With GGA-PBEsol, we obtain for Na2ZnGe (F-43m) an electronic density of states near the Fermi level (within about 0.2 eV) of 0.075 states/eV per atom, a Voigt–Reuss–Hill shear modulus of 5.28 GPa, a VRH Young's modulus of 15.09 GPa, an elastic stiffness coefficient c11 of 58.72 GPa, an elastic stiffness coefficient c12 of 23.59 GPa and an elastic stiffness coefficient c44 of 1.63 GPa. With GGA-PBEsol, we obtain for C15 RbBi2 a ratio of the largest to the smallest principal resistivity of 1.00, an electron-phonon resistivity at 300 K along the direction of highest conductivity of 32.12 μΩ-cm and a square-wire resistivity ρ (w = 8 nm, T = 300 K) of 52.1 μΩ-cm. Calculations on CaLuPd2 (P4/mmm) with r²SCAN yield an E_f of -0.83 eV per atom. Calculations on a 2D slab of In2TeSe (P3m1) (1L) with r2SCAN+D3(BJ) yield a cleavage energy Ecl of 0.25 J m-2. With a calculation of effective masses (r2SCAN on HSE06's structure, without spin-orbit coupling), we obtain for Ca3BN3 (P4/mmm) (remark: or more) an effective hole mass mh* along the direction of largest mass of 50 mₑ. With SevenNet-l3i5 (machine-learned potential), we obtain for CuAlTe2 (R-3m) a frequency of the lowest Γ-point optical mode (negative values denote imaginary frequencies) of 46.60 cm^-1. With GGA-PBEsol, we obtain for the (10-10) surface of PtAu (R-3m) (slab thickness = 4.1 Å) a ⟨dNN⟩ of 2.688 Å, a z_max − z_min of the slab's atomic positions of 2.670 Å and a min. internuclear distance of 2.632 Å. Calculations on cubic double perovskite Ba2ZnWO6 (at a pressure of 2 GPa) with GGA-PBEsol yield a mean atomic volume of 13.1 Å³/atom. Experiment gives Ba2ZnWO6 (Fm-3m) at ambient pressure a volume of 13.37 Å³/atom (diffraction). Calculations on MoPt (Pmma) with revTPSS yield a mean magnitude of the group velocity on the Fermi surface of 3.853 10⁵ m/s. With r²SCAN, we obtain for ZrNI (C2/c) an electronic part of the relative permittivity (εel) of 5.70. With r2SCAN+U, we obtain for LiMnO(SO4) (P-1) a mass density of 3.35 g cm⁻³ and a decomposition energy ΔEd (compound minus competing phases) of 61 meV atom⁻¹. Calculations on marcasite-type FeSe2 (Pnnm) (at 6 GPa) with PET-OMat-S (machine-learned potential) yield a directionally averaged lattice thermal conductivity κL at 300 K of 35.63 W m-1 K-1 and a mean phonon thermal conductivity κph at 300 K, excluding phonon-isotope scattering of 42.90 W m-1 K-1. In the lab, FeSe2 (Pnnm) at ambient pressure shows a thermal conductivity of 7.96 W/(m K) (polycrystal, 99.7% dense, 300 K, less the electrons' part, laser flash). With GGA-PBEsol, we obtain for rock salt InP (Fm-3m) an intrinsic coherence length ξ0 of 73 nm, an electron–phonon coupling constant times mean square phonon energy of 303 meV², a spread of SC gap Δ(k) over the FS of 66 %, a λL (clean limit) of 40 nm and an electron-phonon-coupling-weighted log-average phonon energy of 16.4 meV. With r2SCAN+rVV10, we obtain for NbCo2Au (Fm-3m) a net spin moment of 0.00 μ_B/atom. With MACE-MPA-0 (machine-learned potential), we obtain for Heusler ZrCu2Al a Voigt–Reuss–Hill shear modulus of 58.80 GPa, a VRH Young's modulus of 154.0 GPa, an elastic stiffness coefficient c11 of 185.5 GPa, an elastic stiffness coefficient c12 of 109.0 GPa, an elastic stiffness coefficient c44 of 78.48 GPa and a VRH Poisson's ratio of 0.309. Calculations on cubic VFeSb (at a pressure of 6 GPa) with GGA-PBEsol yield a frequency of the lowest Γ-point optical mode (negative values denote imaginary frequencies) of 238.0 cm^-1, a directionally averaged lattice thermal conductivity κL at 300 K of 29.08 W m-1 K-1 and a mean phonon thermal conductivity κph at 300 K, excluding phonon-isotope scattering of 29.46 W m-1 K-1. In experiments on VFeSb (F-43m) at ambient pressure, the thermal conductivity is 13 W/(m K) (300 K). Calculations on B1 SrSe (at a pressure of 6 GPa) with PBE0 yield a computed energy band gap of 3.79 eV. As measured, SrSe (NaCl type, Fm-3m) at ambient pressure has a band gap of 3.81 eV (single crystal, 2 K, indirect, X conduction band to Γ valence band). With PBEsol with the coupling to phonons, we obtain for Lu3ScBi4 (Pm-3m) an electronic specific heat coefficient γ of 3.58 mJ/(mol K²). With mBJ, we obtain for LiScIrAs (F-43m) a computed offset of the smallest direct gap above Eg from the modified Becke–Johnson (mBJ) potential of 0.09 eV. With r2SCAN+rVV10, we obtain for the (112) surface of Pa3Bi (I4/mmm) a surface energy per unit area of 1.39 J m-2. With GGA-PBEsol, we obtain for CaMgHg2 (Fm-3m) a ρ(300 K) of 11.2 μΩ-cm. With GGA-PBEsol, we obtain for Heusler MgNi2In (Fm-3m) a mass density of 7.511 g cm⁻³, a ⟨dNN⟩ of 2.641 Å, a unit-cell parameter a of 6.099 Å and an average of the 8 shortest interatomic distances from the In site of 2.641 Å. Measurements on MgNi2In (Fm-3m) find a = 6.167 Å (Cu2MnAl type). With VASP (PBEsol with hybrid band edges), we obtain for 575 °C-annealed BP with a BAs content of 40% and beryllium doping of 10^18.92 cm⁻³ (growth conditions: 900 °C, anion share 0, 10^−3 bar hydrogen) (remark: in holes, at the solubility limit) a base-10 logarithm of the doping limit per cm³ of 18.50. Calculations on Na (Im-3m) with GGA-PBEsol yield a unit-cell parameter a of 4.172 Å, a mass density of 1.051 g cm⁻³, a ⟨dNN⟩ of 3.613 Å and a mean Na–neighbor distance (8 nearest neighbors) of 3.613 Å. In the lab, it shows a = 4.282 Å (bcc, 293 K) and a density of 0.967 g/cm³ (BCC). With rev-vdW-DF2, we obtain for rock salt CaTe (at a pressure of 1 GPa) a computed energy band gap of 1.40 eV. In experiments on CaTe (Fm-3m) at ambient pressure, the optical gap is 4.1 eV. With r2SCAN with spin-orbit coupling, we obtain for Tl3NbTe4 (I-43m) a r2SCAN valence-band split-off energy of 0.398 eV, a r²SCAN spin-splitting energy ΔE at the VBM of 0.000 meV, a CBM spin splitting (r2SCAN) of 101 meV and a Rashba parameter at the conduction band minimum (r2SCAN) of 1.28 eV Å. With r²SCAN, we obtain for AuSiP (R3m) a mass density of 6.98 g cm⁻³, a decomposition energy ΔEd (compound minus competing phases) of -115 meV atom⁻¹ and a cohesive energy of the solid of 4.06 eV per atom. With r²SCAN, we obtain for Zr2CSe MAX phase a mass density of 6.88 g cm⁻³, a decomposition energy ΔEd (compound minus competing phases) of -112 meV atom⁻¹, a cohesive energy of the solid of 6.77 eV per atom and an electronic density of states at the Fermi level N(EF) of 0.17 per eV per atom. Calculations on ZrSe3 (P21/m) with derived from perturbation theory for the dielectric response (r2SCAN) yield an in-plane optical anisotropy Δn of 0.146. Calculations on Lu2NiSn6 (Cmmm) with r2SCAN+rVV10 yield a mean absorption cross section per unit volume of a small sphere in water at wavelengths from 700 to 1350 nm of 4.0 μm² per μm³ and a mean absorption cross section per unit volume of a small sphere in water at wavelengths from 400 to 700 nm of 12.8 μm² per μm³. Calculations on AgCuSn2 (P3m1) with DFT-LDA (remark: doubtful) yield a mean magnitude of the group velocity on the Fermi surface of 9.112 10⁵ m/s. Calculations on hcp Zn with GGA-PBE (remark: doubtful: the average over energy may be far from the value at the Fermi level itself, and can even change the other way) yield an electronic density of states near the Fermi level (within about 0.2 eV) of 0.190 states/eV per atom.